Calculated properties

At the DFT-r2SCAN level, the tantalum tungsten gallium carbide Ta4W2Ga3C3 (#15) shows an avg. Bader vol. (Ta) of 13.4 Å³, an avg. Bader vol. (W) of 14.8 Å³, an avg. Bader vol. (Ga) of 17.3 Å³ and an avg. Bader vol. (C) of 10.2 Å³. According to DFT-r2SCAN, Zn3Si2GeP6 (C2) has a CBM effective mass of 0.22 m_0. According to DFT-PBEsol, Mg2PdAg intermetallic (#225) has an electron-phonon coupling parameter of 0.229 and a 300 K electron mean free path of 22.06 nm. According to DFT-PBEsol, the praseodymium arsenide PrAs (#225) has a mean atomic volume of 27.0 Å³ per atom. Measurements on it find a volume of 26.96 Å³/atom (diffraction). According to DFT-r2SCAN, Mn4GeSe2 (#164) has a shear modulus of elasticity of 12 GPa and a Young's modulus E of 32 GPa. At the TM level, GaAl2B2P2N3 (Cm) (remark: doubtful: it includes the strain energy of another functional's geometry) shows an E_f of -0.40 eV/atom. According to DFT-r2SCAN, FeCoPd4 (P4/mmm) has a plasma energy of 6.48 eV, an RMS Fermi velocity of 6.09 ×10⁵ m/s, a bulk resistivity × electron mean free path of 8.52 ×10⁻¹⁶ Ω m², a lowest Drude plasma frequency of 5.63 eV, a maximum Drude plasma frequency of 6.86 eV and a ρλ along the most favorable axis of 6.96 ×10⁻¹⁶ Ω m². According to DFT-r2SCAN, Si7C (#38) (applied [100]–[001] shear of +2.25%) has a density of states within about 0.2 eV of the Fermi energy of 0.063 states/eV per atom, a total energy per atom referenced to zero strain of 2.369 meV per atom and a stress in shear of 1.916 GPa. According to r2SCAN+U shifted to the HSE06 gap, the barium lanthanum cobalt oxide BaLaCoO4 (#19) has a refractive index in the long-wavelength limit of 2.08, an ion-clamped dielectric constant of 4.33, an index of refraction at 589 nm of 2.15, a long-wavelength birefringence of 0.019, a refractive-index anisotropy at 589 nm of 0.030 and a ν_d of 18. According to r2SCAN+U, the neodymium iron oxide NdFeO3 (#62) (remark: in its own antiferromagnetic order; 4f moments left out) has a net spin moment of 0.00 Bohr magnetons per atom. According to r2SCAN+U+rVV10, C2H6MnO6S (#70) has an O 2p orbital occupancy per atom of 4.9, an oxygen 2p band centre (filled states only, valence band top at zero) of -4.20 eV, a S 3p orbital occupancy per atom of 1.2 and a sulfur 3p band centre (filled states only, valence band top at zero) of -7.18 eV. At the a learned potential level, Si0.55Y0.45O1.474N0.201 glass shows a density of 3.805 g/cm³, a total atomic number density of 74.852 atoms/nm³ and a coordination number averaged over all cations of 5.189. According to r2SCAN with HSE06 band edges, FeGe on an InP(001) substrate (remark: this method failed a lab check: a barrier's change between two contacts on one III–V crystal; this method failed a lab check: a barrier's change between two nitrides or other such compounds on Si or Ge) has a φ_Bn of 0.38 eV and a φ_Bp of 0.95 eV. At the SevenNet-0+D3(BJ) (machine-learned potential) level, Cs2Cd2SSe2 (#12) shows a lowest Γ-point phonon frequency excluding acoustic modes (imaginary reported as negative) of 33.78 cm^-1. According to DFT-r2SCAN, Sc2FeZn6 (C2/m) has a shear modulus of elasticity of 27.9 GPa, a Young's modulus E of 76.0 GPa, a Poisson's ratio ν of 0.36, a density of 6.26 g/cm³, a K of 93.2 GPa and an elastic anisotropy index Aᵁ of 3.3. At the DFT-r2SCAN level, the lutetium scandium oxide LuScO3 (#185) shows an electron DOS mass of 4.07 m_0, a hole density-of-states effective mass of 4.24 m_0, a minimum energy separation to the next conduction band for states near the CBM of 0.00 eV, an electron effective mass in the lightest direction of 0.66 m_0, an abs(E_c↑ − E_c↓) of 0.00 eV and an energy of the next band above the CBM at the same k-point, relative to the CBM of 0.00 eV. According to DFT-r2SCAN, Ag5AtF4 (#12) has an interband ε_2 at 3 eV of 5.6 and an interband ε_2 at 5 eV of 4.2. According to r2SCAN+U, Na2V(SO4)F3 (#2) has a F 2p orbital occupancy per atom of 5.7 and a fluorine 2p band centre (filled states only, valence band top at zero) of -4.68 eV. According to r2SCAN+rVV10 with HSE06 band edges, the S_O defect in C4H4CaO6 (#15) (8f lattice site located at 0.1, 0.46, 0.8) has an unpaired-spin count for q = +1 of 1 and an unpaired-spin count for q = 0 of 0.00. At the r2SCAN with HSE06 band edges level, the Sn_Sb defect in Na3SbO3 (#217) (under the most favorable growth conditions for the defect) (remark: further charges may be stable) shows a defect formation energy ΔH_D,q (q = 0, E_F = E_V) of 0.87 eV and a defect formation energy ΔH_D,q (q = -1, E_F = E_V) of 2.99 eV. According to HISS, the (1 0 0) facet of strontium copper oxide Sr2Cu3O5 (#65) (film thickness 5.8 Å) has a computed band gap of 0.00 eV. According to r2SCANh, FeBr2 (P-3m1) has a site-resolved spin magnetic moment of Fe of 3.62 μ_B. In experiments on FeBr2 (P-3m1), the ordered moment is 3.9 μB (for Fe). At the r2SCAN+U level, NiP4O11 (#14) shows an E_hull of 0.0 meV per atom and a density of 2.91 g/cm³. At the r2SCAN+rVV10 shifted to the HSE06 gap level, C24H26N4S2 (#2) shows a computed excess of the optical onset over the energy gap of 0.23 eV, a photon energy at which the direct absorption coefficient reaches 10 μm⁻¹ of 2.84 eV and a direct absorption coefficient at 589 nm of 0.00 per μm.